With HSE, we obtain for UO2F2 in R-3m a calculated energy gap of 5.0 eV.

With PET-OMat-S (machine-learned potential), we obtain for CsCl-type RuAl a mean atomic volume of 14 A^3/atom. Experiment gives it a volume of 13.39 Å³/atom (diffraction).

Calculations on HgSiSe3 in P21 with r2SCAN+rVV10 yield a mean atomic volume of 27 A^3/atom.

With r²SCAN, we obtain for SrCu2Si2P2 in Immm a net magnetic moment μ of 0.0 μB/atom.

Calculations on LaMn3Si2 in Imma with GGA-PBE yield a largest atomic magnetic moment of 2.32 μ_B, a magnetization of 0.74 T, an absolute spin polarisation at the Fermi level of 66 % and an energetic preference for ferromagnetism over the lowest-lying alternative ordering of 56 meV per magnetic atom.

Calculations on Na2Sb(AsF6)F6 in P312 with r²SCAN yield a formation enthalpy of -2.7 eV/atom.

With GGA-PBE, we obtain for Rb3HfBi3 in Cm a mean atomic volume of 44 A^3/atom.

Calculations on GaBP2 in P3m1 with PET-OMat-S (machine-learned potential) yield a stiffness matrix element C44 of 68.48 GPa, a Poisson's ratio (Hill) of 0.208, an empirically estimated Vickers hardness of 11.16 GPa, a vL (polycrystal) of 7.370 km/s, a vt (polycrystal) of 4.474 km/s and a Debye temperature derived from elastic moduli of 583.9 K.